K2NaAlF6 (Fm-3m, Z = 4, diffraction) was studied experimentally, and its unit-cell volume equals 534.6 Å³.
As measured, Ba4Nd4Zn3PtO15 (P63mc, 54 atoms per cell, diffraction) is found to have a unit-cell volume of 814.4 Å³.
As measured, NH4BF4 (cubic, F-43m, 40 atoms per cell, high-temperature phase, above 236 C) is found to have a unit-cell volume of 430.4 Å³.
NbFeO4 (P2/c, Z = 2, diffraction) was studied experimentally, and its unit-cell volume equals 129.8 Å³.
As measured, LiAg (CsCl type, Pm-3m, 2 atoms per cell) is found to have a unit-cell volume of 31.82 Å³.
KPH2O4 (P21, Z = 8, 293 K, diffraction) was studied experimentally, and its unit-cell volume equals 786.9 Å³.
As measured, ZrAl3 (I4/mmm, Z = 4, powder X-ray diffraction) is found to have a unit-cell volume of 279 Å³.
As measured, CdSO4 (Pmn21, 12 atoms per cell, diffraction) is found to have a unit-cell volume of 145.4 Å³.
As measured, TlTe (W5Si3 derivative, I4/mcm, 32 atoms per cell) is found to have a unit-cell volume of 1036 Å³.
As measured, Sr4Ru3O10 (Cmce, Z = 4, diffraction) is found to have a unit-cell volume of 875.2 Å³.
Ni10SnP3 (P-3m1, Z = 3, diffraction) was studied experimentally, and its unit-cell volume equals 490.7 Å³.
N3H14TbC4O12S2 (P-1, Z = 2, 100 K, diffraction) was studied experimentally, and its unit-cell volume equals 786.5 Å³.
Dy(OH)3 (P63/m, 14 atoms per cell) was studied experimentally, and its unit-cell volume equals 121.9 Å³.
CePdAs (P63/mmc, 6 atoms per cell) was studied experimentally, and its unit-cell volume equals 129.6 Å³.
C3H4O2N3 (P-1, Z = 4, 150 K, diffraction) was studied experimentally, and its unit-cell volume equals 439.8 Å³.
Fe5PB2 (tetragonal Cr5B3 type, I4/mcm, 32 atoms per cell, 20 K, powder XRD) was studied experimentally, and its unit-cell volume equals 310.4 Å³.
CeIn3 (Pm-3m, Z = 1, powder, graphical extrapolation to 293 K, X-ray diffraction) was studied experimentally, and its unit-cell volume equals 103.1 Å³.
As measured, C8H10BrNO (P-1, 42 atoms per cell, 295 K, diffraction) is found to have a unit-cell volume of 423.7 Å³.
As measured, TlBa2CuO5 (P4/mmm, 9 atoms per cell) is found to have a unit-cell volume of 142.1 Å³.
PbI2 (4H, P63mc, Z = 2) was studied experimentally, and its unit-cell volume equals 251.4 Å³.
As measured, VP3O9 (Cc, Z = 12, diffraction) is found to have a unit-cell volume of 1893 Å³.
As measured, Er3Al5O12 (Ia-3d, 160 atoms per cell, 293 K, diffraction) is found to have a unit-cell volume of 1725 Å³.
As measured, H4PbC6S2 (P21/c, 52 atoms per cell, 293 K, diffraction) is found to have a unit-cell volume of 678.8 Å³.
La (fcc, Fm-3m, 4 atoms per cell, 293 K) was studied experimentally, and its unit-cell volume equals 148.9 Å³.